Computed values

hybrid DFT (HSE06) predicts that K2Se2O7 (space group C2/c) has an electronic permittivity of 2.43, a refractive index of 1.56, a birefringence of 0.062, a reflectance below the gap of 0.048 and an electronic polarisability of 14.0 Å³ per formula unit.
DFT (r2SCAN) gives Ca2IrO4 (space group #189) (remark: the magnetic order is undecided) a largest atomic moment of 0.45 μB, a magnetisation of 0.05 T, a size of the spin polarisation at Fermi level of 41 % and a lead of parallel spins over the best other order of -4 meV per magnetic atom.
hybrid DFT (HSE06) predicts that delafossite AgAlO2 (space group #166) has a calculated band gap of 2.83 eV. Experimentally, AgAlO2 (R-3m) has an optical gap of 3.6 eV (powder, diffuse reflectance).
DFT (r2SCAN) predicts that NiMnSe2 (space group #164) (for T = 300 K) has a lattice thermal conductivity within one 100 nm grain (a) of 3.1 W/(m K), a lattice thermal conductivity within one 100 nm grain (b) of 3.1 W/(m K) and a lattice thermal conductivity within one 100 nm grain (c) of 3.4 W/(m K).
r2SCAN with HSE06 band edges gives Rb on Dy's site in RbDyO2 (space group R-3m) (remark: further charges may be stable) an emission width at 300 K (electron capture at charge -1) of 0.58 eV.
r2SCAN with HSE06 band edges predicts that V_O in YBi(PO4)2 (space group #119) (8i, frac. coords. 0.32 0 0.1, growth conditions minimizing the defect's E_form) (remark: further charges may be stable) has a formation energy with Fermi level at valence band top (charge +2) of -3.48 eV, a formation energy with Fermi level at valence band top (charge +1) of -0.23 eV, a formation energy with Fermi level at valence band top (charge 0) of 1.95 eV, a formation energy with Fermi level at valence band top (charge -1) of 6.95 eV and a formation energy with Fermi level at valence band top (charge -2) of 12.34 eV.
r2SCAN with HSE06 band edges gives Mn_In in InAlN2 (space group #33) a zero phonon line (hole capture at charge 0) of 1.43 eV, a relaxation energy (hole capture at charge 0) of 0.49 eV, a mean phonon energy (hole capture at charge 0) of 62 meV, a lower bound on the Huang Rhys factor (hole capture at charge 0) of 7.9, a classical barrier to nonradiative capture (hole capture at charge 0) of 0.44 eV and an emission peak if radiative (hole capture at charge 0) of 0.93 eV.
r2SCAN+rVV10 gives CoV2Te6 (space group #12) a nearest neighbours (Co–Te) of 2.54 Å and a nearest neighbours (V–Te) of 2.66 Å.
r2SCAN+rVV10 gives KTlPaI6 (space group #163) a volume of 47.3 Å³ per atom.
r2SCAN+rVV10 predicts that SrPbO3 (space group Imma) has a net moment of 0.00 μB per atom.
r2SCAN+rVV10 predicts that C16H14N4O6 (space group #15) has a volume of 8.9 Å³ per atom.
r2SCAN with HSE06 band edges gives Si_i in K2Ca6Si4O15 (space group #13) an emission width at 300 K (electron capture at charge +4) of 0.96 eV.
r2SCAN+rVV10 gives C5H11Cl3GaN (space group P-1) a gap slope with pressure of 28.7 meV/GPa, a calculated gap slope with log volume of -0.28 eV, a calculated least direct gap slope with log volume of -0.68 eV and a hydrostatic bulk modulus of 9.9 GPa.
hybrid DFT (HSE06) predicts that RbCoVCl6 (space group #5) has a sizes of the largest moments within atomic spheres (Co) of 2.68 μB and a sizes of the largest moments within atomic spheres (V) of 1.75 μB.
r2SCAN+SOC gives free carriers (electrons) in KYSiS4 (space group #4) a Seebeck coefficient at 900 K (doping 1e+18 per cm³) of -686 μV/K, a Seebeck coefficient at 900 K (doping 1e+19 per cm³) of -487 μV/K, a Seebeck coefficient at 900 K (doping 1e+20 per cm³) of -290 μV/K and a Seebeck coefficient at 900 K (doping 1e+21 per cm³) of -103 μV/K.
DFT (r2SCAN) gives a (0001) slab of Sc18Mo2SeO36 (space group #147) a surface ionization energy of 6.99 eV.
r2SCAN+U gives β-MnO2 an electron density of states mass of 0.58 m_e, an effective density of conduction states at 300 K of 1.1e+19 per cm³, a distance to the next conduction band of its spin of 0.86 eV, a hole mass of 2.1 m_e, a hole density of states mass of 2.5 m_e and an effective density of valence states at 300 K of 1e+20 per cm³.
DFT (r2SCAN) predicts that MnTh2N3 (space group #71) has an elastic constant (C44) of 125 GPa, an elastic constant (C55) of 92.0 GPa and an elastic constant (C66) of 97.7 GPa.
r2SCAN+SOC gives TaNbWZn (space group #139) a density of states within about 0.4 eV of the Fermi level of 0.485 states/eV per atom and an energy of mixing from Nb2WZn and Ta2WZn in the P4/mmm structure of 2.501 meV/atom.
DFT (r2SCAN) gives Zr3Pt2In3 (space group #189) a width of hyperbolic range of 0.00 eV and a mean interband ε2 from 800 to 2500 nm of 40.
r2SCAN with HSE06 band edges predicts that V_Ca in Ba2CaC6O6N6 (space group #148) (remark: further charges may be stable) has a unpaired electrons (charge -1) of 1 and a unpaired electrons (charge -2) of 0.00.
DFT (r2SCAN) predicts that PdAuSe4 (space group #10) has an elastic constant (C44) of 31.1 GPa, an elastic constant (C55) of 20.0 GPa, an elastic constant (C66) of 14.3 GPa, an elastic constant (C15) of -0.3 GPa, an elastic constant (C25) of -17.6 GPa and an elastic constant (C35) of -8.7 GPa.
r2SCAN+rVV10 gives AuAlTe (space group #12) (for T = 300 K) (remark: metallic, and in good metals electrons carry most of the heat; the lattice part leaves out scattering by electrons, so may be too high) a lattice thermal conductivity within one 100 nm grain (a) of 3.3 W/(m K), a lattice thermal conductivity within one 100 nm grain (b) of 4.5 W/(m K) and a lattice thermal conductivity within one 100 nm grain (c) of 1.6 W/(m K).
DD-RSH-CAM gives V_Cd in Ag2CdSiSe2S2 (space group #5) (remark: further charges may be stable) a transition level above valence band (+2/0) of 0.22 eV, a transition level below conduction band (+2/0) of 1.93 eV, a transition level above valence band (0/-2) of 0.82 eV and a transition level below conduction band (0/-2) of 1.34 eV.
r2SCAN+rVV10 predicts that C17H13FO4S (space group #2) has a distance to the next valence band of 0.28 eV.
DFT (r2SCAN) gives MnRhPd14 (space group Amm2) a plasma frequency of 4.78 eV, a rms Fermi velocity of 3.55 ×10⁵ m/s, a resistivity times mean free path of 10.1 ×10⁻¹⁶ Ω m², a lowest plasma frequency of 4.16 eV, a highest plasma frequency of 5.06 eV and a resistivity times mean free path along best axis of 8.80 ×10⁻¹⁶ Ω m².
DFT (r2SCAN) predicts that Sc2O2S (space group Fddd) has an electron density of states mass of 1.2 m_e, an effective density of conduction states at 300 K of 3.4e+19 per cm³, a distance to the next conduction band of 0.36 eV, a hole mass of 1.5 m_e, a hole density of states mass of 1.9 m_e and an effective density of valence states at 300 K of 6.4e+19 per cm³.
DFT (r2SCAN) predicts that Na3Sc2InO6 (space group #12) has a field gradient Vzz (Sc) of 1.96 ×10²¹ V/m², a field gradient's asymmetry (Sc) of 0.03, a quadrupole coupling size (Sc) of 10.4 MHz, a highest NQR line (Sc) of 2.23 MHz, a field gradient Vzz (In) of 5.19 ×10²¹ V/m² and a field gradient's asymmetry (In) of 0.05.
r2SCAN with HSE06 band edges gives Sc_Y in Y3ScO6 (space group #148) (in the growth limit that most favours this defect) (remark: further charges may be stable) a formation energy with Fermi level at valence band top (charge -1) of 6.22 eV.
r2SCAN+rVV10 predicts that a chemically disordered alloy of Mn0.267Al0.733Sb (space group #216) has a mean nearest neighbour distances (Al–Sb) of 2.67 Å and a mean nearest neighbour distances (Mn–Sb) of 2.68 Å.
hybrid DFT (HSE06) gives CsGeS3 (space group #2) a calculated smallest direct gap of 2.670 eV.
DFT (r2SCAN) gives Rh2VSn (space group I4/mmm) a cohesive energy of 5.19 eV per atom.